Computed values

- Co1 Cu1 (10-11) surface (R-3m), 6.4 Å thick film: HISS E$_{vac}$ − E$_F$ 4.5 eV
- C6 Cu1 F5 (Cmcm): HSE06+D3 calculated E$_g$ (direct) 4.300 eV, reciprocal of the direction-averaged inverse hole effective mass 1.200 m0
- Ca2 Mg1 N2 (P2$_1$/c): r2SCAN meta-GGA average on-site IFC (Ca) 132 N/m, average on-site IFC (Mg) 161 N/m, average on-site IFC (N) 140 N/m
- Al2 As3 Ga4 P3 (P-4m2), ε_[100] = +3%, uniaxial: HSE06 hybrid DFT calculated E$_g$ (direct) 1.849 eV
- F7 K1 Tl2 Zn2 (I4/mmm): r2SCAN meta-GGA number of 3p electrons per potassium atom in filled states 6.0, normalized first moment of the occupied K 3p projected density of states about the VBM -10.90 eV, number of 6s electrons per thallium atom in filled states 1.8, normalized first moment of the occupied Tl 6s projected density of states about the VBM -2.20 eV, number of 6p electrons per thallium atom in filled states 0.5, normalized first moment of the occupied Tl 6p projected density of states about the VBM -3.08 eV
- BaAu2SnS4 (C2221): r2SCAN+rVV10 ω$_{max}$ 355 1/cm, maximum longitudinal phonon frequency at the Gamma point 353 1/cm, arithmetic mean of the phonon frequencies 170 1/cm, first-moment Debye temperature 326 K, widest phononic band gap 82 1/cm, zero-point energy correction 31.6 meV per atom
- Al6 Rh1 Zn2 (P31m): HSE06 hybrid DFT density of states N(E) averaged over approximately E$_F$ ± 0.4 eV 0.287 states/eV per atom
- La2 Pd9 Sc1 (P4/mmm): r2SCAN meta-GGA reflectivity for light of wavelength 450 nm 53 %, reflectivity for light of wavelength 550 nm 52 %, reflectivity for light of wavelength 633 nm 50 %, reflectivity for light of wavelength 650 nm 50 %
- Ag4 Nb1 (R-3m): HSE06 hybrid DFT formation energy 0.1 eV/atom
- Br4 Cs1 K1 Pd1 (Pmmm): r2SCAN+rVV10 number of 4p electrons per bromine atom in filled states 5.5, normalized first moment of the occupied Br 4p projected density of states about the VBM -1.85 eV
- BaPtSi3 (I4mm), (001) surface, ending in Ba over Si: r2SCAN meta-GGA E$_{vac}$ − E$_F$ 2.0 eV
- C$_4$H$_{16}$B$_5$NO$_{11}$ (P1): r2SCAN+rVV10 mean atomic volume 9 Å^3/atom; vs measured: volume 9.50 Å³/atom (120 K, diffraction)
- Cs1 O12 Te2 V3 (P6$_3$): r2SCAN shifted to the HSE06 gap E$_{onset}$ (direct absorption, α = 1/μm) 4.18 eV, calculated E$_{onset}$ − E$_g$ 0.05 eV, E$_{onset}$ (direct absorption, α = 10/μm) 4.49 eV, direct-transition absorption coefficient α(589 nm) 0.00 per μm, ideal PCE at 0.5 μm absorber thickness (direct transitions only) 0.0 %
- zincblende GaAs, Co$_{i}$ migration, +1 charge state, unpaired electrons: 2: r2SCAN meta-GGA (remark: The search reached its limit of time before it had tried every likely hop, so a lower path is likelier than usual) barrier to long-range migration in 3D 0.54 eV
- Li1 O2 Pr1 (P2$_1$/c), Cl$_{O}$, 4e site at (0.07, 0.63, 0.8), most favorable growth conditions for the defect: r2SCAN with HSE06 band edges (remark: further charges may be stable) defect formation energy at mid-gap 0.03 eV
- Cu2ZnO4 (R3m), at 300 K: r2SCAN meta-GGA median mean free path of heat-carrying phonons 110 nm, median group velocity v$_g$ of the heat carriers 3.2 km s⁻¹, median lifetime of the phonons responsible for heat conduction 28 ps